First-principles data

At the HSE level, CuEuTeF (space group P4/nmm, tetragonal) shows a calculated band gap of 2.24 eV.
According to GW (G0W0 from r²SCAN), Ba<sub>5</sub>Sb<sub>2</sub>O<sub>2</sub> (space group P4/mmm, tetragonal) has a calculated band gap of 1.26 eV.
At the r²SCAN+rVV10 level, VRbOCl<sub>4</sub> (space group C2, monoclinic) shows a calculated band gap of 1.47 eV.
According to HSE, CuLiSiS<sub>3</sub> (space group P1, triclinic) (1/1 SL) has a calculated band gap of 2.99 eV.
At the B3PW91 level, chalcopyrite zinc silicon arsenide (space group I-42d, tetragonal) (P = 2 GPa) shows a calculated band gap of 2.19 eV. Measurements on ZnSiAs2 (I-42d) at ambient pressure find a band gap of 1.74 eV (experimental pseudodirect gap quoted from Landolt-Börnstein).
According to HISS, MgMoRh2 (space group P4/mmm) has a calculated band gap of 0.00 eV.
According to HSE, Li5PS (space group P63/mmc) has a calculated band gap of 2.46 eV.
According to r²SCAN, Al<sub>6</sub>Cu<sub>5</sub>LiTe<sub>12</sub> (space group C2, monoclinic) has a calculated band gap of 1.79 eV.
According to r²SCAN+rVV10, C<sub>16</sub>H<sub>15</sub>NO<sub>8</sub> (space group P-1, triclinic) has a calculated band gap of 2.31 eV.
At the mTASK level, Cs2SnCl2At2 (space group I4/mmm) (at 0.5 GPa) shows a calculated band gap of 2.46 eV.
According to SCAN, SnZnNa<sub>2</sub>S<sub>4</sub> (space group I-42m, tetragonal) has a calculated band gap of 1.80 eV. Experiment gives SnZnNa2S4 (tetragonal, I-4) a band gap of 3.1 eV.
According to HSE, BeMgSiC<sub>2</sub> (space group P3m1, trigonal) has a calculated band gap of 2.19 eV.
At the HSE level, C<sub>13</sub>H<sub>12</sub>HgN<sub>8</sub> (space group P-1, triclinic) shows a calculated band gap of 2.79 eV.
According to PBEsol+D3, ZnIn2O4 (space group Cmcm) has a calculated band gap of 0.74 eV.
At the HSE level, Ag<sub>4</sub>Au<sub>3</sub>Sr<sub>2</sub> (space group Fmmm, orthorhombic) (lattice fixed to that of Sr<sub>2</sub>Pd<sub>3</sub>Ag<sub>4</sub>) shows a calculated band gap of 0.00 eV.
At the GGA-PBEsol level, Mn4SiGe3 (space group R3) shows a calculated band gap of 0.00 eV.